DFT results

Formula & Space group & System & Method & Remark & Result & experiment \\
\hline
tetragonal MgCs$_{3}$H$_{5}$ & I4/mcm & - & r²SCAN+rVV10 & - & net magnetic moment 0.00 μB per atom & - \\
cubic pyrochlore Nb$_{2}$Ca$_{2}$O$_{7}$ & - & Ca 2p XPS peak, reference: calcium, in space group 225 & r²SCAN & - & binding energy from the valence band top 344.53 eV; binding energy shift -1.67 eV; initial state part of the shift -4.13 eV; screening part of the shift 2.46 eV & - \\
Li2VTeO6 & Pnn2 & - & r²SCAN & - & distance to the next valence band of its spin 0.00 eV & - \\
CuScSb2S5 & Cmc21 & Sc on Cu's site & r²SCAN+rVV10 with HSE06 band edges & - & transition level above valence band (0/-3) 1.43 eV; transition level below conduction band (0/-3) 0.15 eV & - \\
trigonal Pt$_{6}$YLaRb & P-3m1 & - & r²SCAN & - & density 13.75 g/cm³; energy above competing phases 70 meV/atom; cohesive energy 5.61 eV/atom; states at Fermi level 0.56 per eV per atom & - \\
hexagonal BiPuLi & P6$_{3}$/mmc & - & r²SCAN & - & net magnetic moment 2.00 μB per atom & - \\
monoclinic Pb$_{3}$Ca$_{2}$O$_{8}$ & C2/m & under 10 GPa pressure & r²SCAN & - & theoretical smallest direct gap 2.118 eV & - \\
orthorhombic NiAgF$_{3}$ & Cmcm & - & r²SCAN+U & - & hole mass (along a) 1.6 m_e; hole mass (along c) 12 m_e; hole mass (along b) 36 m_e & - \\
Sc2MgIn3 & Cmmm & - & r²SCAN & - & bulk modulus 66 GPa & - \\
monoclinic PdLaRbO$_{3}$ & C2/m & - & r²SCAN & - & quadrupole coupling size (La) 29.2 MHz; highest NQR line (La) 5.82 MHz & - \\
monoclinic V$_{3}$AlO$_{9}$ & C2/c & F-on-O substitution (F$_{\mathrm{O}}$), Wyckoff position 8f (0.17, 0.04, 0.85) & r²SCAN with HSE06 band edges & further charges may be stable & emission width at 300 K (hole capture at charge 0) 0.64 eV & - \\
rhombohedral PtTl$_{3}$K$_{3}$O$_{8}$ & R-3m & - & r²SCAN & - & mean Bader basin volume (K) 18.6 Å³; mean Bader basin volume (Tl) 17.3 Å³; mean Bader basin volume (Pt) 12.8 Å³; mean Bader basin volume (O) 14.1 Å³ & - \\
tetragonal AgAlSe$_{2}$ (110) with a tetragonal MgSiAs$_{2}$ (110) overlayer & - & - & r²SCAN+rVV10 & - & work of separation 1.37 J/m²; shortest distance across 2.36 Å; interface dipole -0.18 eV & - \\
Au8Ag2InGa & P2/m & - & HSE06 & doubtful: it includes the strain energy of another functional's geometry & energy relative to the C2/m order -0.923 meV/atom & - \\
hexagonal PdTi$_{2}$P$_{2}$ & P6$_{3}$/mmc & - & r²SCAN & - & unscreened plasma energy of free electrons 2.38 eV; lowest plasmon 18.79 eV; sunlight absorbed by an opaque piece 45 %; daylight through a 10 nm film 27 %; width of hyperbolic range 0.00 eV; mean interband ε2 from 800 to 2500 nm 38 & - \\
monoclinic InPd$_{8}$Ge$_{2}$ & C2/m & - & r²SCAN & - & absorption of a small sphere in water (400 to 700 nm) 21 μm²/μm³; absorption of a small sphere in water (700 to 1350 nm) 5.3 μm²/μm³ & - \\
Ba2ZnO2I2 & C2/m & - & PET-MAD-S 1.6 (machine-learned potential) & - & bulk modulus 32 GPa & - \\
orthorhombic Li$_{2}$SiOS$_{2}$ & Cmc2$_{1}$ & - & r²SCAN & - & volume 17.0 Å³ per atom & - \\
KNa3TcO5 & C2/m & - & r²SCAN shifted to the HSE06 gap & - & theoretical onset above band gap 0.06 eV; onset of direct absorption at 10 per μm 2.89 eV; direct absorption at 589 nm 0.26 per μm; efficiency of an ideal solar cell 0.5 μm thick by direct absorption 11.0 % & - \\
monoclinic Ag$_{2}$BaGeSe$_{2}$S$_{2}$ & C2 & - & r²SCAN+rVV10 & - & field gradient Vzz (Ge) 1.69 ×10²¹ V/m²; field gradient's asymmetry (Ge) 0.27; quadrupole coupling size (Ge) 8.03 MHz; highest NQR line (Ge) 1.33 MHz; field gradient Vzz (Se) 28.7 ×10²¹ V/m²; field gradient's asymmetry (Se) 0.68 & - \\
CdZnS2 & Pna21 & - & r²SCAN shifted to the HSE06 gap & - & theoretical onset above band gap 0.04 eV; onset of direct absorption at 10 per μm 4.01 eV; direct absorption at 589 nm 0.00 per μm; efficiency of an ideal solar cell 0.5 μm thick by direct absorption 8.2 % & - \\
orthorhombic Ag$_{3}$CuLa$_{2}$ & Fmmm & - & r²SCAN & - & nearest neighbours (Cu–Ag) 2.62 Å; nearest neighbours (La–Ag) 3.26 Å & - \\
monoclinic In$_{2}$Mg$_{3}$F$_{8}$ & C2/m & - & r²SCAN+rVV10 & - & shear modulus 8.4 GPa; Young's modulus 22.4 GPa; Poisson ratio 0.34; density 3.59 g/cm³; hydrostatic bulk modulus 17.4 GPa; universal anisotropy index 26 & - \\
tetragonal Sn$_{3}$ZnNi$_{12}$ & P4/mmm & - & r²SCAN & - & field gradient Vzz (Zn) 0.93 ×10²¹ V/m²; field gradient's asymmetry (Zn) 0.00; quadrupole coupling size (Zn) 2.74 MHz; highest NQR line (Zn) 0.823 MHz & - \\
monoclinic ordered BeSnP$_{1.5}$As$_{0.5}$ & C2 & - & PET-OMAD-S (machine-learned potential) & - & formation energy -0.21 eV per atom & - \\
tetragonal CdNi$_{3}$ & I4/mmm & - & r²SCAN & - & net magnetic moment 0.33 μB per atom & - \\
monoclinic Lu$_{2}$O$_{3}$ & - & - & r²SCAN & - & energy above hull 43 meV/atom; cohesive energy 7.25 eV/atom; density 10.28 g/cm³ & Lu2O3 (Ia-3): density 9.41 g/cm³ \\
monoclinic C$_{6}$H$_{7}$NO$_{3}$ & P2$_{1}$/m & - & r²SCAN+rVV10 & - & electrons per atom (filled shells, C 2p) 2.6; band centre from the valence band top (filled shells, C 2p) -4.47 eV; electrons per atom (filled shells, H 1s) 0.7; band centre from the valence band top (filled shells, H 1s) -4.55 eV; electrons per atom (filled shells, O 2p) 4.2; band centre from the valence band top (filled shells, O 2p) -3.86 eV & - \\
rhombohedral SnIr & R-3m & - & OFR2 & - & volume 17.7 Å³ per atom & SnIr (P63/mmc): volume 19.05 Å³/atom (diffraction) \\
Ca3WO6 & P21/c & +2.4% biaxial strain in the (100) plane & GGA-PBEsol & - & energy relative to the unstrained cell 10.57 meV/atom; mean in-plane stress, positive in tension 5.411 GPa & - \\
orthorhombic In$_{8}$Au$_{2}$Ir$_{3}$ & Cmmm & - & r²SCAN & - & states at the Fermi level 0.30 per eV per atom & - \\
tetragonal ZrMg$_{2}$Sc$_{3}$ & P4/mmm & - & r²SCAN & - & mean Bader basin volume (Sc) 17.6 Å³; mean Bader basin volume (Mg) 27.2 Å³; mean Bader basin volume (Zr) 34.8 Å³ & - \\